half-Heusler MgAuSn in F-43m; r²SCAN; volume 22 Å³ per atom; vs lab value: volume = 21.95 Å³/atom (diffraction)
CaScSb in I4/mmm; r2SCAN+rVV10; volume 27 Å³ per atom
La8P3Se4S in R-3m; r2SCAN+rVV10; volume 28 Å³ per atom
V5Ir2Pt4 in Pbam; r²SCAN; volume 14 Å³ per atom
LiPbP3O9 in P-1; r2SCANh; volume 13 Å³ per atom; vs lab value: volume = 12.63 Å³/atom (diffraction)
Hf5Ir4Co in P4/mmm; r²SCAN (remark: not the ground state); volume 17 Å³ per atom
BeAl2Ge2As4 in P21/c; r2SCAN+rVV10; volume 21 Å³ per atom
Nb2Re2S5Te3 in P3m1, -1% biaxial strain in the (0001) plane; BEEF-vdW; volume 21 Å³ per atom
BiCu6O8Br in Fm-3m; r2SCAN+U; volume 12 Å³ per atom
CdSnS2 in P4/mmm; PET-OMAD-S (machine-learned potential); volume 22 Å³ per atom
Pt3PdCoNiSi3Ge3 in P1, 2:2 superlattice; PBEsol; volume 14 Å³ per atom
Ag2CdSiS2Se2 in Fmm2; HSE06; volume 24 Å³ per atom
HfMo3S5Te3 in P3m1; HSE06+D3(BJ); volume 19 Å³ per atom
InS in Pnnm; LDA (remark: doubtful: it relaxed to a cell whose proportions differ from the given one's by over 8%); volume 22 Å³ per atom; vs lab value: volume = 23.29 Å³/atom (diffraction)
Lu4Hf3O12 in P-1; r²SCAN; volume 13 Å³ per atom
gamma-molybdenum monocarbide in P-6m2, biaxial ε_∥ = -2%, (0001) plane; r2SCAN+rVV10; volume 10 Å³ per atom